We ran r2SCAN on CrGa2Pt4Sc (P4/mmm) and found that its d ln μ/d ln V of the magnetic moment μ is 0.57 and its bulk modulus under hydrostatic loading is 185 GPa. We ran r2SCAN on Pt3Y2 (C2/m) and found that its mean Bader basin volume V_Bader of Y is 14.5 Å³ and its mean Bader basin volume V_Bader of Pt is 24.3 Å³. When Li on Sr's site in SrSnV2O8 (C2/c) is calculated with r2SCAN with HSE06 band edges (remark: further charges may be stable), the N_unpaired (q = 0) is 1 and the N_unpaired (q = -1) is 0.00. We ran GAM on the point defect Cs_Ba in Ag3AuBa2Sn4 (C222) (1 of 6 replaced) (remark: doubtful: it includes the strain energy of another functional's geometry) and found that its substitution energy is 1.5 eV. When Ta2Ru5Rh (Pbam) is calculated with r2SCAN, the mean Bader charge on tantalum atoms is 1.46 e, the mean Bader charge on ruthenium atoms is -0.45 e and the mean Bader charge on rhodium atoms is -0.65 e. We ran r2SCAN on Al2CaS2Se2 (Cccm) and found that its bulk modulus K is 41 GPa. When Au substituting for Cu (next to 6 Ag and 6 Cu) in Ag2Cu7 (R-3) (1 in 28) is calculated with PBEsol, the substitution energy is 0.0 eV. We ran r2SCAN on Ga7Pt2Y3 (Cmmm) and found that its Ga 4p PDOS per atom integrated over occupied states is 2.2 and its occupied Ga 4p band centre relative to EF is -3.22 eV. When WMo3Se4Te4 (P3m1) is calculated with HSE06, the calculated band gap is 0.8 eV. We ran r2SCAN on Mg2O3Zn (Cmc21) and found that its mass-specific isochoric heat capacity at 298 K is 0.690 J/g·K. When BaF6KMo (P-31c) is calculated with HSE06, the calculated smallest direct band-gap energy Eg,dir is 4.38 eV. Measurements on Ga3Sc (Pm-3m) find a volume of 17.17 Å³/atom (diffraction). When Ga3Sc (P63/mmc) is calculated with r2SCAN, the volume per atom is 17 Å³/atom. When wurtz-stannite Ag2MnS4Sn is calculated with r2SCAN and PBEsol+U, the piezoelectric stress coefficient e33 maximized over crystal orientation is 0.37 C/m2, the maximum longitudinal piezoelectric strain constant is 8.3 pC/N, the maximum shear piezoelectric coefficient d is 16.7 pC/N, the magnitude of the hydrostatic piezoelectric coefficient dh is 1.0 pC/N, the largest longitudinal open-circuit electric field per unit uniaxial stress is 86.0 mV m/N and the max. coupling kt² is 1.5 %. We ran HSE06 + spin-orbit coupling on p-type carriers in CLa2O7Si (P-1) and found that its thermopower at 300 K for a doping level of 1e+18 cm⁻³ is 630 uV/K, its thermopower at 300 K for a doping level of 1e+19 cm⁻³ is 432 uV/K, its thermopower at 300 K for a doping level of 1e+20 cm⁻³ is 240 uV/K and its thermopower at 300 K for a doping level of 1e+21 cm⁻³ is 80 uV/K. We ran r2SCAN on B4LiNaO7 (Fdd2) (remark: signs depend on the cell's orientation) and found that its second-order non-linear optical coefficient d33 is 0.35 pm/V, its second-order non-linear optical coefficient d31 is -0.23 pm/V and its second-order non-linear optical coefficient d32 is -0.09 pm/V. We ran HSE06 on AlFeRuTa (110) (F-43m) (8.5 Å slab) and found that its largest local magnetic moment (spin contribution) is 2.700 μ_B.